{"formula": "Sr6ScAlB6O18", "sg": "R-3", "xc": "DFT (r2SCAN)", "field gradient Vzz (Sr) [×10²¹ V/m²]": -5.77, "field gradient's asymmetry (Sr)": 0.31, "quadrupole coupling size (Sr) [MHz]": 42.6, "highest NQR line (Sr) [MHz]": 7.04, "field gradient Vzz (Sc) [×10²¹ V/m²]": -1.43, "field gradient's asymmetry (Sc)": 0.00}
{"formula": "BaS2", "sg": "I4/mcm", "xc": "r2SCAN+rVV10", "volume [Å³ per atom]": 27, "lab value": "BaS2 (C2/c): volume = 29.04 Å³/atom (diffraction)"}
{"formula": "VZr2Ba3O9", "sg": "C2/m", "case": "T = 600 K", "xc": "r2SCAN+U", "lattice thermal conductivity [W/(m K)]": 2.8, "isotopically pure lattice thermal conductivity [W/(m K)]": 2.8, "lattice thermal conductivity in 100 nm grains [W/(m K)]": 2.5, "lattice thermal diffusivity [mm²/s]": 1.0, "isochoric heat capacity [MJ/(m³ K)]": 2.81, "heat capacity weighted anharmonic linewidth percent of frequency": 6.0}
{"formula": "In4Bi", "sg": "C2/m", "case": "(001) surface, 5.5 Å film", "xc": "HSE12s", "remark": "doubtful: it includes the strain energy of another functional's geometry", "surface energy [J/m²]": 0.3}
{"formula": "ordered Cd0.75Zn0.25Te", "sg": "P-43m", "case": "Te(Zn) defect, under the most favorable growth conditions for the defect", "xc": "r2SCAN+rVV10 with HSE06 band edges", "formation energy with Fermi level at valence band top (charge -3) [eV]": 6.35}
{"formula": "AlB2-type YSi2", "xc": "DFT (r2SCAN)", "energy of formation [eV per atom]": -0.5}
{"formula": "SnPd4SrP2", "sg": "P4/mmm", "xc": "DFT (r2SCAN)", "mean Bader charge (Sr) [e]": 1.41, "mean Bader charge (Pd) [e]": -0.32, "mean Bader charge (Sn) [e]": 0.69, "mean Bader charge (P) [e]": -0.42}
{"formula": "AuYBaTe2Se", "sg": "Cmcm", "case": "holes", "xc": "HSE06+SOC", "Seebeck coefficient at 600 K (doping 1e+18 per cm³) [μV/K]": 471, "Seebeck coefficient at 600 K (doping 1e+19 per cm³) [μV/K]": 279, "Seebeck coefficient at 600 K (doping 1e+20 per cm³) [μV/K]": 130, "Seebeck coefficient at 600 K (doping 1e+21 per cm³) [μV/K]": 47}
{"formula": "AgMg2Sr8", "sg": "C2/m", "xc": "DFT (r2SCAN)", "shear modulus [GPa]": 7.2, "Young's modulus [GPa]": 18.7, "Poisson ratio": 0.30, "density [g/cm³]": 2.96, "hydrostatic bulk modulus [GPa]": 15.8, "universal anisotropy index": 0.74}
{"formula": "Rb2SiSb2", "sg": "Ibam", "case": "-0.5% biaxial strain in the (010) plane", "xc": "SOGGA", "volume [Å³ per atom]": 37}
{"formula": "CrCa2F6", "sg": "P21/c", "xc": "r2SCAN+U", "energy above hull [meV/atom]": 113, "density [g/cm³]": 2.79}
{"formula": "Ag3ZrMg2", "sg": "P4/mmm", "xc": "DFT (r2SCAN)", "remark": "metallic, and in good metals electrons carry most of the heat", "bulk over shear modulus": 2.34, "longitudinal sound speed [km/s]": 4.32, "transverse sound speed [km/s]": 2.26, "mean sound speed [km/s]": 2.52, "Debye temperature [K]": 283, "minimum lattice thermal conductivity [W/(m K)]": 0.70}
{"formula": "Ba3Ca3As2P4", "sg": "P-62m", "xc": "r2SCAN+rVV10", "bulk modulus [GPa]": 47}
{"formula": "Mn2Zn3Si4O14", "sg": "C2/c", "xc": "r2SCAN+U shifted to the HSE06 gap", "refractive index at long wavelengths": 1.78, "electronic permittivity": 3.18, "refractive index at 589 nm": 1.82, "birefringence at long wavelengths": 0.044, "birefringence at 589 nm": 0.050, "Abbe number": 33}
{"formula": "Na2LaGe4", "sg": "Immm", "case": "(001) surface", "xc": "DFT (r2SCAN)", "work function [eV]": 2.3}
{"formula": "cubic CrN", "case": "He(i) defect", "xc": "DFT (r2SCAN)", "binding energy of one added He atom [eV]": -5.27, "volume that one added He atom takes up [Å³]": 6.7, "change of the cell's net moment with one He atom added [μB]": 0.00}
{"formula": "Ho3PrS6", "sg": "P21/m", "case": "Ho(Pr) defect", "xc": "hybrid DFT (HSE06)", "remark": "4f levels left out", "transition level above valence band (+2/0) [eV]": 0.16, "transition level below conduction band (+2/0) [eV]": 1.63}
{"formula": "C4H5IN4O2", "sg": "P-1", "xc": "r2SCAN+rVV10", "shear modulus [GPa]": 7.2, "Young's modulus [GPa]": 18.7, "Poisson ratio": 0.29, "density [g/cm³]": 2.43, "hydrostatic bulk modulus [GPa]": 12.8, "universal anisotropy index": 4.5}
{"formula": "BiInS", "sg": "C2/m", "case": "(100) surface, ending in S over Bi, from the bulk band edges", "xc": "r2SCAN+rVV10", "surface ionization energy [eV]": 4.9}
{"formula": "Ta4Pd", "sg": "I4/m", "case": "at 10 GPa", "xc": "DFT (PBEsol)", "density of states within about 0.2 eV of the Fermi level [states/eV per atom]": 0.854}
{"formula": "Au3Li2Er", "sg": "P4/mmm", "xc": "DFT (PBEsol)", "remark": "not the ground state", "largest spin moment on one atom [μB]": 2.424}
{"formula": "PbTe", "sg": "P63/mmc", "xc": "hybrid DFT (HSE06)", "remark": "without LO-TO splitting", "top optical phonon [cm⁻¹]": 101, "lab value": "PbTe (Fm-3m): highest zone-centre phonon = 31.7 cm⁻¹ (a transverse optical mode, at 300 K)"}
{"formula": "Cu(SO2)2(PF6)2", "sg": "Fdd2", "xc": "DFT (r2SCAN)", "field gradient Vzz (Cu) [×10²¹ V/m²]": -21.1, "field gradient's asymmetry (Cu)": 0.02, "quadrupole coupling size (Cu) [MHz]": 112, "highest NQR line (Cu) [MHz]": 56.2, "field gradient Vzz (P) [×10²¹ V/m²]": 2.31, "field gradient's asymmetry (P)": 0.88}
{"formula": "Zn2Ti3Ge", "sg": "P4/mmm", "xc": "PET-OMat-S (machine-learned potential)", "shear modulus (Hill average) [GPa]": 41.19, "Young's modulus (Hill average) [GPa]": 109.6, "elastic constant C11 [GPa]": 154.8, "elastic constant C12 [GPa]": 74.95, "elastic constant C13 [GPa]": 88.07, "elastic constant C33 [GPa]": 155.9}